Simulation summary

formula, symmetry, system, measured, theory, remark, result
RbKNaBi intermetallic, P6_3mc, -, -, DFT-LDA, -, cell volume per atom 38.0 Å³ per atom
Mg2Pd3Sn3, P63/mcm, -, -, r2SCAN meta-GGA, -, reflectance at 450 nm 63 %; reflectance at 550 nm 66 %; reflectance at 633 nm 65 %; reflectance at 650 nm 65 %
ScTi2Zn6 intermetallic, P6/mmm, -, -, r2SCAN meta-GGA, -, computed bandgap energy 0.00 eV
Mo3TaSe2S6, Pmm2, -, -, r2SCAN+rVV10, -, stiffness matrix element C11 215 GPa; stiffness matrix element C12 10.4 GPa; stiffness matrix element C13 54.5 GPa; stiffness matrix element C22 54.0 GPa; stiffness matrix element C23 10.8 GPa; stiffness matrix element C33 212 GPa
single-layer WSe2 supported on PtTe2, -, -, -, r2SCAN+rVV10 with HSE06 band edges, "this method failed a lab check: a barrier's change between two contacts, against spectra", Φ_Bn 0.878 eV; Φ_Bp 0.871 eV
scandium lead tantalum oxide (ScPb2TaO6), P4/mbm, -1% uniaxial strain along [100], -, DFT (PBEsol), -, cell volume per atom 13.2 Å³ per atom
yttrium magnesium silicide (YMg3Si4), Amm2, -, -, r2SCAN meta-GGA, -, "ω_p,mid/ω_p,max (principal values) 0.85; total solar absorptance of a smooth, flat surface 44 %; daylight transmittance at a film thickness of 10 nm 22 %; −ε′/ε″ (300 nm) 0.47; optical reflectivity at a wavelength of 300 nm 58 %; polarization-dependent reflectance difference (300 nm) 12 points"
Rb2NbOF5, I4mm, -, -, r2SCAN meta-GGA, -, nearest-neighbour Nb–O distance 1.76 Å; nearest-neighbour Nb–F distance 1.95 Å; nearest-neighbour Rb–F distance 3.01 Å
Co2P2O7, P21/c, -, -, r2SCAN+U, -, stiffness matrix element C46 -10.3 GPa
Sr3CaTe4, Cmmm, -, -, r2SCAN+rVV10 shifted to the HSE06 gap, -, computed energy difference ΔE (absorption onset minus band gap) 0.81 eV; threshold energy for direct absorption of 10 per micrometer 3.34 eV; direct-transition absorption coefficient α(589 nm) 0.00 per μm; ideal solar cell efficiency for a 0.5 μm thick absorber with direct absorption only 2.2 %
SrIrNiZn intermetallic, R3m, "(11-20) surface, 6.3 Å film", -, GAM, doubtful: it includes the strain energy of another functional's geometry, E_surf 1.04 J m-2
glaserite-type MoTl2O4, -, -, -, r2SCAN meta-GGA, -, 6s orbital population per Tl atom (occupied states) 1.8; mean energy of the filled thallium 6s states measured from the valence band edge -2.78 eV; 6p orbital population per Tl atom (occupied states) 0.5; mean energy of the filled thallium 6p states measured from the valence band edge -3.03 eV; 4d orbital population per Mo atom (occupied states) 3.5; mean energy of the filled molybdenum 4d states measured from the valence band edge -4.02 eV
Sr2CN2Cl2, C2/m, Co substituting for Sr (CoSr), -, HSE06 hybrid DFT, further charges may be stable, (+/0) donor level above the valence band 0.15 eV; (+/0) donor level below the conduction band 5.32 eV; (0/-) acceptor level above the valence band 3.51 eV; (0/-) acceptor level below the conduction band 1.95 eV
platinum uranium sulfide (PtU2S4), Fdd2, -, -, r2SCAN meta-GGA, -, effective density of states in the valence band at 300 K 2.1e+20 cm^-3; spacing between the uppermost valence band and the next one of like spin 0.01 eV; energy distance to the opposite-spin VBM 0.56 eV
Zr2Ti2In intermetallic, I4/mmm, -, -, r2SCAN meta-GGA, -, L* (CIELAB colour) 79; redness (a*) -3; CIELAB b* 4; C* (CIELAB color) 5
cesium thallium vanadium selenide (Cs2TlVSe4), I-42m, "-2.25% uniaxial strain along [110], other dimensions held", -, AK13, -, computed bandgap energy 2.08 eV
La2PdSn3 intermetallic, Cm, -, -, r2SCAN meta-GGA, "metallic, and in good metals electrons carry most of the heat", K/G 2.42; longitudinal sound velocity 3.74 km/s; transverse wave speed c_T 1.93 km/s; mean sound speed 2.16 km/s; Debye temperature 215 K; amorphous limit of the lattice thermal conductivity 0.47 W/mK
zirconium vanadium sulfide (Zr2VS4), C2/m, -, -, r2SCAN meta-GGA, -, N_4d(E_F) of Zr in states/(eV·Zr atom) 0.76; N_3d(E_F) of V in states/(eV·V atom) 0.46; N_3p(E_F) of S in states/(eV·S atom) 0.084
non-crystalline 72.8HfO2–15.6Y2O3–11.6SiO2 (mol%), -, -, -, r2SCAN+rVV10, a learned potential made the glass, harmonic vibrational heat capacity per unit mass at 100 K 0.133 kJ/(kg K); harmonic vibrational heat capacity per unit mass at 150 K 0.199 kJ/(kg K); harmonic vibrational heat capacity per unit mass at 200 K 0.251 kJ/(kg K); harmonic vibrational heat capacity per unit mass at 250 K 0.289 kJ/(kg K); harmonic vibrational heat capacity per unit mass at 300 K 0.317 kJ/(kg K); harmonic vibrational heat capacity per unit mass at 400 K 0.354 kJ/(kg K)
CoV, Pm-3m, "(110) surface, 12.1 Å film", -, N12, -, DOS within ~0.2 eV of E_F 1.349 states/eV per atom; spin polarisation of the electronic states near the Fermi level 41.78 %; largest single-site spin moment (m_max) 1.169 μB
lanthanum iridium boride (LaIr3B2), P6/mmm, -, superconducting temperature 1.65 K, PBEsol+SOC, -, λ 0.69; Σλ_ν/λ for the three lowest phonon branches (ν = 1–3) 62 %; superconducting critical temperature T_c 2.8 K; T_c^aniso 3.7 K; McMillan superconducting critical temperature 3.3 K; Tc (Allen-Dynes) 3.4 K
titanium tantalum nitride (Ti7Ta4N12), C2/m, -, -, r2SCAN meta-GGA, -, net spin moment 0.00 Bohr magnetons per atom
thallium silver aluminum fluoride (Tl2AgAl3F12), R-3m, -, -, r2SCAN shifted to the HSE06 gap, -, threshold energy for direct absorption of 1 per micrometer 6.33 eV; computed energy difference ΔE (absorption onset minus band gap) 0.69 eV; threshold energy for direct absorption of 10 per micrometer 7.34 eV; direct-transition absorption coefficient α(589 nm) 0.00 per μm; ideal solar cell efficiency for a 0.5 μm thick absorber with direct absorption only 0.0 %
CsCl-type AlRh, -, -3% biaxial strain in the (110) plane, -, HSE06 hybrid DFT, -, minimum optical phonon frequency ω_min at the Γ point (imaginary modes negative) 269.1 1/cm